Simulation summary

CaAu2Ga [Pnma] was studied in DFT (r2SCAN), where its volume equals 20.3 Å3/atom. ScZrCr4 [I-4m2] was studied in DFT (r2SCAN), where its volume equals 17.2 Å3/atom. Within DFT (r2SCAN), Co2HgRhSc4 [R-3m, No. 166] is found to have a volume of 17.6 Å3/atom. I6In2KY [R3, No. 146] was studied in DFT (r2SCAN), where its volume equals 46.7 Å3/atom. Within SevenNet-l3i5+D3(BJ) (machine-learned potential), Cd5Zn2Se2Te5 [R3m] is found to have a volume of 31.1 Å3/atom. Within DFT (r2SCAN), Li2Ba6AgRe3N12 [P21/m] is found to have a volume of 17.4 Å3/atom. Y4Ni2Ga5 [P2/m] was studied in DFT (r2SCAN), where its volume equals 20.2 Å3/atom. Within r²SCAN+rVV10, Cu2ZrTe3 [C2/m] is found to have a volume of 24.8 Å3/atom. Within r²SCAN+rVV10, NbGa3 [I4/mmm] (-0.8% uniaxial strain along [001]) is found to have a volume of 15.5 Å3/atom. Measurements on unstrained NbGa3 (I4/mmm) find a volume of 15.65 Å³/atom (293 K, diffraction). CsBr [P63/mmc] (started as P63/mmc) was studied in DFT-PBEsol, where its volume equals 46.1 Å3/atom. CMgN2 [R-3m, No. 166] was studied in PET-OMat-S (machine-learned potential), where its volume equals 11.2 Å3/atom. delafossite YCuO2 [R-3m] was studied in PET-OMat-S+D3(BJ) (machine-learned potential), where its volume equals 15.2 Å3/atom. Within RPBE, rock-salt FRb [Fm-3m, No. 225] is found to have a volume of 26.0 Å3/atom. In the lab, it shows a volume of 22.43 Å³/atom (diffraction). N8Ti3Y5 [R-3m, No. 166] ([1-100] axis strained uniaxially by +0.8%) was studied in DFT-PBEsol, where its volume equals 12.2 Å3/atom. O2Si [I-42d, No. 122] was studied in DFT (r2SCAN), where its volume equals 14.9 Å3/atom. As measured, O2Si (P3221) has a volume of 12.56 Å³/atom (298 K, diffraction). HfNbSi2TaW [Amm2, No. 38] was studied in DFT-PBEsol, where its volume equals 16.0 Å3/atom.